CsCl-type SmCd (Pm-3m, No. 221), along: 0 0 1; r2SCAN; ideal tensile strength in the [001] direction 2.58 GPa; elongation at peak tensile stress 11 %
Co45Fe29P17B9 metallic glass; r2SCAN (remark: a learned potential made the glass); material density 7.561 g/cm^3; average coordination number 11.9; average distance between bonded atoms 2.470 angstrom; formation energy -0.114 eV per atom
Ti2Ru3Ge (Cmmm); r2SCAN; shear modulus μ 125 GPa; Young's modulus E 319 GPa; Poisson's coefficient ν 0.28; D_calc 9.29 g/cm^3; bulk modulus −V(∂P/∂V) 238 GPa; universal anisotropy index A^U 0.11
CaSc2Se4 (I422, No. 97), at the lattice parameters of CaAl2Se4; HSE06; theoretical band-gap energy 1.99 eV
FeSn(PO4)2 (P21/m); r2SCAN+U; density of states effective mass for electrons 0.62 m_0; N_C (300 K) 1.2e+19 cm^-3; CB1–CB2 separation within the CBM spin channel 0.95 eV; density of states effective mass of holes 31 m_0; N_V (300 K) 4.3e+21 cm^-3; energy offset ΔE to the next same-spin valence band 0.00 eV
CsLi2As (Pmmn, No. 59); PBEsol; G_Hill 11.85 GPa; Hill-averaged Young's modulus 29.63 GPa; Poisson's ratio (Voigt–Reuss–Hill average) 0.250; polycrystalline longitudinal elastic wave velocity v_l 3.174 km/s; polycrystalline transverse sound velocity 1.832 km/s
C12H15Cl2O4P (P21); r2SCAN+rVV10; carbon 2p occupation number per atom 2.8; occupied C 2p band centre relative to the VBM -4.59 eV; hydrogen 1s occupation number per atom 0.7; occupied H 1s band centre relative to the VBM -5.05 eV; phosphorus 3p occupation number per atom 1.3; occupied P 3p band centre relative to the VBM -5.78 eV
MgAl2GeN4 (Pm); LDA (remark: doubtful); m_h* (harmonic average over directions) 1.076 m_0
AlCrV2O6 (Ibca, No. 73); HSE06; maximum local magnetic moment 2.46 Bohr magnetons; J_s 0.00 T; E(lowest non-FM order) − E(FM) -23 meV per magnetic atom
CaAuGa (Imm2, No. 44); r2SCAN; density of states at the Fermi level with spin-orbit coupling 0.47 per eV per atom
TlHgCl3 (Pnma, No. 62); MS2; length of lattice vector a 9.350 angstrom; cell parameter along the b axis 4.401 angstrom; lattice parameter c 13.982 angstrom; vs observed: a = 9.16, b = 4.355, c = 14.04 Å (powder X-ray diffraction, on the paper's own axes)
Rh4SnAs3 (Imm2, No. 44); r2SCAN; shortest Rh–As distance 2.38 angstrom; shortest Rh–Sn distance 2.78 angstrom
GaAl3N3As (P3m1), neutral As vacancy, 32-atom cell; HSE06; density of states within about 0.4 eV of the Fermi energy 0.120 states/eV per atom
NiSnO3 (R3c); r2SCAN+U; net magnetization 0.00 μB/atom
CaAl7 (Fm-3m, No. 225); r2SCAN; Fermi-level DOS projected onto Ca 3d orbitals (per eV per Ca atom) 0.29; Fermi-level DOS projected onto Al 3p orbitals (per eV per Al atom) 0.25
LaOs2Al2B (P4/mmm, No. 123); PBEsol; frequency of the lowest Γ-point optical mode (negative values denote imaginary frequencies) 78.36 cm^-1
KNaBr2 (R-3m, No. 166); r2SCAN+rVV10; E_hull 13 meV/atom; atomisation energy per atom 3.13 eV per atom; D_calc 3.06 g/cm^3
Y3SbO3 (C2/m); r2SCAN; stiffness coefficient c46 1.8 GPa
CaTiSiO5(100) [P21/c] covered by Ti(10-10) [P63/mmc]; r2SCAN+rVV10 (remark: this method failed a lab check: work of separation); work per unit area to separate the interface into two free surfaces 2.14 J m⁻²
a-SiO2-Y2O3-CaO (molar ratio 67.1:22:11); r2SCAN+rVV10 (remark: a learned potential made the glass; this method failed its lab check; its conductivities tend to be low); κ_AF at 100 K 0.396 W/(m K); κ_AF at 150 K 0.524 W/(m K); κ_AF at 200 K 0.608 W/(m K); κ_AF at 250 K 0.666 W/(m K); κ_AF at 400 K 0.766 W/(m K); κ_AF at 500 K 0.802 W/(m K)
Nb3VO8 (Cm, No. 8); r2SCAN+U; unscreened plasma frequency 1.80 eV; √⟨v_F²⟩ 3.34 ×10⁵ m/s; bulk resistivity × electron mean free path 57.2 ×10⁻¹⁶ Ω m²; ħω_p,min 0.38 eV; maximum plasma energy ħω_p 2.72 eV; figure of merit ρλ along the optimal transport axis 25.7 ×10⁻¹⁶ Ω m²
a-Al0.77La0.23O1.02N0.32; r2SCAN+rVV10 (remark: a learned potential made the glass); mean Born effective charge (BEC) on aluminum atoms 2.62 e; mean Born effective charge (BEC) on lanthanum atoms 3.98 e; mean Born effective charge (BEC) on nitrogen atoms -2.38 e; mean Born effective charge (BEC) on oxygen atoms -2.12 e
PdIrTe6 (R-3, No. 148); r2SCAN+rVV10; heat of formation -0.19 eV per atom
ZrAgInGa (Pmmm, No. 47); r2SCAN; density of electronic states at ε_F 0.31 per eV per atom